According to r²SCAN+rVV10 with HSE06 band edges, cubic CuCl(110) grown on eulytine-type Bi₄Ge₃O₁₂(110) has a valence band offset Ev(CuCl) − Ev(Bi₄Ge₃O₁₂) of 1.57 eV and a conduction band offset Ec(CuCl) − Ec(Bi₄Ge₃O₁₂) of -0.650 eV.
At the DFT (r2SCAN) level, ZnPdIrTi [I4̄m2] shows a real part of the relative permittivity at 633 nm of 8.3 and a dielectric loss factor ε″ at 633 nm wavelength of 26.
At the r²SCAN+U level, Ti₂Ba₂O₅ [Imma] shows an average Ba Bader charge of 1.50 e, an average Ti Bader charge of 1.93 e and an average O Bader charge of -1.38 e.
According to hybrid DFT (HSE06), InRh [P2₁3] has a V/N of 16.9 Å³/atom. As measured, InRh (Pm-3m) has a volume of 16.32 Å³/atom (diffraction).
According to r²SCAN+rVV10, GeSb2Te [P63mc] has a net spin moment of 0.00 μB/atom.
At the MS2 level, manganese selenate [Pnma] (remark: not the ground state) shows a theoretical largest gap near EF of 1.137 eV and a theoretical HOMO-LUMO gap of 1.137 eV.
At the r²SCAN+rVV10 level, SnHfS₄ [C2/m] shows a number of 5d electrons per hafnium atom in filled states of 2.5, a number of 5s electrons per tin atom in filled states of 1.1, a Sn 5s-band center vs. VBM (occupied states) of -8.10 eV, a number of 5p electrons per tin atom in filled states of 2.0, a number of 3p electrons per sulfur atom in filled states of 4.6 and a S 3p-band center vs. VBM (occupied states) of -2.27 eV.
At the r²SCAN+rVV10 level, C₂H₃O₃PPb [R3̄] shows a compression modulus of 20 GPa.
At the DFT (r2SCAN) level, PdSb2O4 [P4/ncc] shows a bare Drude plasma energy of 0.83 eV, an unscreened plasma energy (minimum over polarisation directions) of 0.75 eV, a lowest plasmon excitation energy of 0.44 eV, a width of the transparency window above the plasmon of 0.23 eV, a solar absorptance of an opaque sample of 81 % and a luminous transmittance of a 10 nm thick film of 77 %.
At the DFT (r2SCAN) level, AlInNi₂La₂ [Cm] shows a ρλ product along the least favorable axis of 29.9 ×10⁻¹⁶ Ω m².
According to DFT (r2SCAN), ZrScSeS [R3m] has a ρλ product along the least favorable axis of 15.4 ×10⁻¹⁶ Ω m².
According to r²SCAN+rVV10 with HSE06 band edges, P vacancy in Ba3Sn2P4 [P21/c] (site 4e at 0.07 0.68 0.2) (remark: further charges may be stable) has a (0/+) defect level above the top of the valence band of 1.33 eV and a (0/+) defect level below the bottom of the conduction band of 0.02 eV.